First-principles data

ZrAsTe (Immm) by r²SCAN+rVV10 → bulk modulus 88 GPa
Ba2CaAg2S4 (C2/m) by DFT (r2SCAN) → hole mass (harmonic mean over directions) 0.656 m_e
Ba5Sn2Bi (I4/mcm) by DFT (r2SCAN) → field gradient Vzz (Sn) 21.9 ×10²¹ V/m², field gradient's asymmetry (Sn) 0.18, field gradient Vzz (Bi) 11.2 ×10²¹ V/m², field gradient's asymmetry (Bi) 0.00, quadrupole coupling size (Bi) 114 MHz, highest NQR line (Bi) 19.0 MHz
wurtzite InP (P6_3mc) by hybrid DFT (HSE06) → calculated band gap 1.48 eV; vs experiment: InP (wurtzite, P63mc): band gap 1.49 eV (nanostructure, 10 K, transient Rayleigh scattering)
SbAsTeSe2 (R3m), tin-for-antimony substitution (SnSb), Δμ at the growth limit of lowest defect ΔHf by r²SCAN+rVV10 with HSE06 band edges → formation energy with Fermi level at valence band top (charge +1) 0.04 eV, formation energy with Fermi level at valence band top (charge -1) 0.36 eV
tetragonal KN3, -2% uniaxial strain parallel to [100] by evGW0@PBEsol → calculated smallest direct gap 7.569 eV
C36H16N4O2 (P-1) by r²SCAN+rVV10 → elastic constant (C11) 24.6 GPa, elastic constant (C12) 10.6 GPa, elastic constant (C13) 13.6 GPa, elastic constant (C22) 23.4 GPa, elastic constant (C23) 12.6 GPa, elastic constant (C33) 19.0 GPa
BaSb2Te4 (P21/c), (11-1) surface by DFT (r2SCAN) (remark: perhaps lowered by a distortion) → surface energy 0.24 J/m2
SrNiIn5 (P4/mmm) by DFT (r2SCAN) → resistivity times mean free path along worst axis 18.9 ×10⁻¹⁶ Ω m²
Mg4Zn2S4TeSe (Cm) by DFT (LDA) → calculated band gap 2.46 eV
Ag2MgSnS4 (P-42m), neutral vacancy on the silver sublattice (VAg), Ag-rich by DFT (r2SCAN) → formation energy 1.07 eV
interface between PdGa and ZnTe (110) by r²SCAN with HSE06 band edges (remark: this method failed its lab check) → electron barrier 1.25 eV, hole barrier 0.71 eV
Pd6AuSb2 (C2/m) by DFT (r2SCAN) → unscreened plasma energy of free electrons 4.91 eV, least unscreened plasma energy over polarisations 3.79 eV, plasmonic quality −ε1/ε2 at 633 nm 0.31, sunlight absorbed by an opaque piece 37 %, daylight through a 10 nm film 31 %, width of hyperbolic range 0.00 eV
Ca3CuN2O (P4/mmm) by hybrid DFT (HSE06) → density of states within about 0.2 eV of the Fermi level 0.390 states/eV per atom
Ga5C (P-6m2) by DFT (r2SCAN) → density 5.71 g/cm³, energy above competing phases 325 meV/atom, cohesive energy 3.31 eV/atom, states at Fermi level 0.23 per eV per atom
PtS-type PtO by DFT (r2SCAN) → mean Bader charge (Pt) 0.90 e, mean Bader charge (O) -0.90 e
CsTlAgBr6 (C2) by r²SCAN+rVV10 → distance to the next valence band of its spin 0.37 eV
Li2NbBr6 (R-3) by r²SCAN+rVV10 shifted to the HSE06 gap → refractive index at long wavelengths 2.14, electronic permittivity 4.57, refractive index at 589 nm 2.01, birefringence at long wavelengths 0.081, birefringence at 589 nm 0.210, onset of direct absorption at 1 per μm 1.42 eV
CaSc5Se6 (C2/m) by DFT (r2SCAN) → unscreened plasma energy of free electrons 3.97 eV, least unscreened plasma energy over polarisations 3.27 eV, lowest plasmon 2.25 eV, width of clear window above plasmon 0.00 eV, plasmonic quality −ε1/ε2 at 633 nm 1.1, sunlight absorbed by an opaque piece 43 %
cubic Laves phase CaPt2 by PBEsol+SOC → electron phonon coupling lambda 0.47, three lowest branches share of lambda 19 %, superconducting temperature 0.68 K, superconducting temperature anisotropic 0.78 K, superconducting temperature by McMillan's formula 0.76 K, superconducting temperature by Allen and Dynes formula 0.77 K
Ta2B (101) contact to MgF2 (100) by r²SCAN+rVV10 with HSE06 band edges (remark: this method failed a lab check: a barrier's change between two metals on one substrate) → electron barrier 1.99 eV, hole barrier 7.64 eV
CrF4 (C2/c) by r²SCAN+U+rVV10 shifted to the HSE06 gap → onset of direct absorption at 1 per μm 3.34 eV, calculated onset above band gap 0.05 eV, onset of direct absorption at 10 per μm 5.02 eV, direct absorption at 589 nm 0.00 per μm, efficiency of an ideal solar cell 0.5 μm thick by direct absorption 2.0 %
Pd2Ge (P31m), lithium-for-palladium substitution (LiPd) (11-fold site), substitution level 1/18 by r²SCAN+SOC (remark: doubtful: it includes the strain energy of another functional's geometry) → substitution energy -0.35 eV
Mg2As2O5 (P-1) by DFT (r2SCAN) → energy above hull 0.0 meV/atom, cohesive energy 4.69 eV/atom, density 3.92 g/cm³
La3SbBi2 (P-3m1) by MACE-MPA-0 (machine-learned potential) → lowest optical phonon at the zone centre (negative if imaginary) 59.13 cm⁻¹
Co2Pd3Mn4 (C2/m) by DFT (r2SCAN) → net magnetic moment 2.14 μB/atom
D88 Ti5Si3 by HSEsol → elastic constant C33 327 GPa, elastic constant C44 114 GPa, elastic constant C66 103 GPa; vs experiment: C33 268 GPa (hexagonal Ti5Si3, 298 K), C44 93 GPa (hexagonal Ti5Si3, 298 K), C66 89.3 GPa (single crystal, rectangular parallelepiped resonance)
ZrRuIn5 (P4/mmm) by DFT (r2SCAN) → field gradient Vzz (Zr) -3.12 ×10²¹ V/m², field gradient's asymmetry (Zr) 0.00, quadrupole coupling size (Zr) 13.3 MHz, highest NQR line (Zr) 3.98 MHz, field gradient Vzz (Ru) 1.92 ×10²¹ V/m², field gradient's asymmetry (Ru) 0.00
Zr5C3N2 (R-3m) by DFT (r2SCAN) → unscreened plasma energy of free electrons 5.61 eV, least unscreened plasma energy over polarisations 4.60 eV, lowest plasmon 15.44 eV, sunlight absorbed by an opaque piece 49 %, daylight through a 10 nm film 63 %, width of hyperbolic range 0.00 eV
Ba2CoWO6 (Fm-3m) by DFT (PBE) (remark: in its own antiferromagnetic order) → net magnetic moment 0.00 μB/atom; vs experiment: saturation moment per atom 0.21 μB (in a saturating field, 1.6 K, pulsed-field magnetization)
TiV3O8 (P1) by r²SCAN+U → bulk modulus 169 GPa
Ga2Al8P4Sb5As (C2), +2% biaxial strain in the (001) plane by M06 → calculated band gap 1.77 eV